Computed values

Q: What does r2SCAN+rVV10 give for C₁₅H₁₃ClN₄O (space group P1̄, No. 2)?
A: The calculated E_g is 3.45 eV.

Q: What does DFT-HSE06 give for the hafnium titanium nitride HfTi₂N₂ (space group Immm, No. 71)?
A: The calculated E_g is 0.00 eV.

Q: What does HSE06+D3 give for LaTiO₂N (space group I2₁2₁2₁, No. 24)?
A: The calculated E_g is 2.34 eV.

Task: estimate the DFT-HSE06 result for C₄₁H₃₅FeNP₂ (space group P1, No. 1).
Answer: calculated E_g 3.38 eV

Task: estimate the DFT-r2SCAN result for Zr₃CuAuIn intermetallic (space group P4/mmm, No. 123) ((1,1) superlattice).
Answer: calculated E_g 0.00 eV

Q: What does DFT-HSE06 give for Ti₂ON (space group P4/mmm, No. 123)?
A: The calculated E_g is 0.00 eV.

Q: What does DFT-HSE06 give for Ba4BiI5 (space group Immm) (remark: doubtful: the differences between the cells may be largely numerical noise or rounding)?
A: The calculated E_g is 1.88 eV.

Q: What does DFT-PBEsol give for Sr3Ga2As4 (space group C2/c) (+1.6% biaxial strain in the (100) plane)?
A: The calculated E_g is 0.66 eV.

Q: What does DFT-HSE06 give for MgZnS2 (space group P-4m2)?
A: The calculated E_g is 3.62 eV.

Q: What does HISS give for melilite-type Sr₂MnGe₂OS₆ (ferromagnetic order)?
A: The calculated E_g is 3.71 eV.
As measured, Sr2MnGe2OS6 (tetragonal, P-421m) has a band gap of 3.51 eV.

Task: estimate the DFT-HSE06 result for the barium silver magnesium fluoride BaAgMgF₆ (space group C2/m, No. 12).
Answer: calculated E_g 3.02 eV

Q: What does DFT-HSE06 give for C₅H₁₁KO₈S (space group P2₁, No. 4)?
A: The calculated E_g is 7.15 eV.

Q: What does DFT (LDA) give for Cs₂Al₂As₂S (space group C2/m, No. 12) (at a pressure of 8 GPa)?
A: The calculated E_g is 1.40 eV.

Q: What does GW (G₀W₀@r2SCAN) give for stibioclaudetite (SbAsO₃)?
A: The calculated E_g is 5.29 eV.

Q: What does HSE06+D3 give for SiSSe (space group P2₁/c, No. 14) (-2% uniaxial deformation along [001])?
A: The calculated E_g is 3.84 eV.

Q: What does DFT-HSE06 give for Mn3Si (space group Fm-3m)?
A: The calculated E_g is 0.00 eV.
Measurements on it find a band gap of 0 eV (metallic, no gap).

Task: estimate the DFT-HSE06 result for the cesium indium antimonide Cs₃InSb₂ (space group Pnma, No. 62).
Answer: calculated E_g 1.42 eV

Q: What does DFT-HSE06 give for PoCl₆F₂ (space group P1̄, No. 2)?
A: The calculated E_g is 1.63 eV.

Task: estimate the r2SCAN+rVV10 result for the rubidium potassium palladium oxide Rb₂KPdO₂ (space group Pnnm, No. 58).
Answer: calculated E_g 0.31 eV

Q: What does DFT-PBEsol give for CuAsSe (space group P2₁/m, No. 11)?
A: The calculated E_g is 0.00 eV.

Task: estimate the DFT-HSE06 result for the cesium copper sulfide Cs₄Cu₆S₅ (space group P31m, No. 157).
Answer: calculated E_g 2.95 eV

Task: estimate the DFT (LDA) result for the magnesium indium hafnium oxide MgIn₂HfO₆ (space group R3, No. 146) (-3% uniaxial deformation along [112̄0]).
Answer: calculated E_g 2.61 eV

Task: estimate the DFT-HSE06 result for the lithium scandium indium chloride Li₂ScInCl₆ (space group R3̄, No. 148).
Answer: calculated E_g 3.93 eV

Task: estimate the r2SCAN+rVV10 result for CrSiTe3 (space group R-3).
Answer: calculated E_g 0.59 eV
As measured, it has a band gap of 0.4 eV (layered rhombohedral R-3, single crystal, 300 K, UV-visible absorption).

Q: What does DFT-HSE06 give for the bismuth magnesium zirconium oxide Bi₂MgZrO₆ (space group R3, No. 146)?
A: The calculated E_g is 4.27 eV.

Task: estimate the DD-r2SCANH result for hexagonal CrSi₂ (+4.5% uniaxial deformation along [112̄0]).
Answer: calculated E_g 0.73 eV
Experimentally, unstrained CrSi2 (C40 hexagonal, P6222) has a band gap of 0.35 eV (indirect).

Q: What does DFT-HSE06 give for BaCuPSe₄ (space group I4̄, No. 82)?
A: The calculated E_g is 2.31 eV.

Q: What does TASK give for cubic perovskite SrZrO₃?
A: The calculated E_g is 4.65 eV.

Task: estimate the DFT-HSE06 result for CoC₄N₂H₄Cl₂ (space group Cmmm, No. 65).
Answer: calculated E_g 2.92 eV

Task: estimate the an optimally tuned hybrid with spin-orbit coupling result for Ba2B10O17 (space group P-1) (on the r2SCAN structure).
Answer: calculated E_g 9.55 eV

Q: What does DFT-HSE06 give for a random alloy of In0.756Al0.244As (space group F-43m)?
A: The calculated E_g is 0.97 eV.

Q: What does DFT-r2SCAN give for CeMnNi₄ intermetallic (space group F4̄3m, No. 216)?
A: The calculated E_g is 0.00 eV.